Simulation summary

Ti5Pt3 (P63/mcm) | PBEsol | net magnetic moment μ 0.0 μB/atom
USb₂ (P4/nmm, tetragonal), +1.5% uniaxial deformation along [100] | MS1 | net magnetic moment μ 0.0 μB/atom
Rb₁₀Ca₂O₇ (C2, monoclinic) | r²SCAN | net magnetic moment μ 0.0 μB/atom
MnFeF₆ (C2/c, monoclinic) | r2SCAN+U | net magnetic moment μ 0.0 μB/atom
HgGa4As4S (Cm) | r²SCAN | net magnetic moment μ 0.0 μB/atom
Tc₈Rh (I4/mmm, tetragonal) | r²SCAN | net magnetic moment μ 0.0 μB/atom
SrY₂Cu₂O₆ (I4/mmm, tetragonal) | r2SCAN+U | net magnetic moment μ 0.0 μB/atom
Ti₄CoNi (P4/mmm, tetragonal) | r²SCAN | net magnetic moment μ 0.1 μB/atom
RbNiBiF6 (P3) | LDA | net magnetic moment μ 0.2 μB/atom
perovskite SmCrO₃ | optB86b-vdW (remark: in its own antiferromagnetic order; 4f moments left out) | net magnetic moment μ 0.0 μB/atom
Ir2Al3 (Immm) | r²SCAN | net magnetic moment μ 0.0 μB/atom
Cr₂AgS₄ (C2/m, monoclinic), (001) slab, film thickness 10.5 Å | LDA | net magnetic moment μ 0.4 μB/atom
NiAu (P4/nmm, tetragonal), (001) slab, film thickness 6.9 Å | r2SCAN+rVV10 | net magnetic moment μ 0.4 μB/atom
SrLaVMoO6 (P21) | r²SCAN | net magnetic moment μ 0.0 μB/atom
C₂₈H₁₆Cu₂F₈N₂O₁₀ (P1̄, triclinic) | r2SCAN+rVV10 | net magnetic moment μ 0.0 μB/atom
Co3FeO8 (Cc) | r2SCAN+U | net magnetic moment μ 0.1 μB/atom
ReFe₂In (Fm3̄m, cubic) | PBEsol (remark: doubtful: a reported test of magnetic order or of stability may not show what is said of it) | net magnetic moment μ 0.6 μB/atom
ordered CdTe₀.₈₇₅Se₀.₁₂₅ (F4̄3m, cubic) | r2SCAN+rVV10 | net magnetic moment μ 0.0 μB/atom
Zr₆PdAu₅ (C2/m, monoclinic) | r²SCAN | net magnetic moment μ 0.0 μB/atom
Al₂CrS₄ (Fd3̄m, cubic) | r²SCAN | net magnetic moment μ 0.6 μB/atom
CaNiH₃BP₂O₁₀ (C2/c, monoclinic) | r2SCAN+U | net magnetic moment μ 0.0 μB/atom
Mn3NbZn8 (P3m1), at 10 GPa | vdW-DF2 (remark: doubtful: the result may owe much to the strain of another method's geometry) | net magnetic moment μ 0.6 μB/atom
HfMnRuRh (F4̄3m, cubic) | HSE06 | net magnetic moment μ 1.1 μB/atom
C₂CuN₂Se₂ (P2₁/c, monoclinic), cell parameters taken from C₂HgN₂Se₂ | rVV10 | net magnetic moment μ 0.1 μB/atom
Mn2FeAs (F-43m), (110) surface, 4.0 Å film | PBEsol+SOC | net magnetic moment μ 2.1 μB/atom
Mn2NiO8 (P-3), spins parallel | LDA+U (remark: doubtful: the cell isn't fully relaxed) | net magnetic moment μ 0.2 μB/atom
MgSn₂As₂S₂ (R3̄m, rhombohedral) | HSE06+D3 | net magnetic moment μ 0.0 μB/atom
zincospiroffite (Zn₂Te₃O₈) | r2SCAN+rVV10 | net magnetic moment μ 0.0 μB/atom
Li₂LaPuF₈ (I4̄, tetragonal) | r²SCAN | net magnetic moment μ 0.4 μB/atom
La₂HfTe₄Se (Pnma, orthorhombic) | r2SCAN+rVV10 | net magnetic moment μ 0.0 μB/atom
URhGa (P6̄2m, hexagonal) | r²SCAN | net magnetic moment μ 0.0 μB/atom; vs expt.: saturation moment per atom = 0.39 μB (1.8 K, spontaneous magnetisation along c)
VOs3BeB7 (P63mc) | r²SCAN | net magnetic moment μ 0.0 μB/atom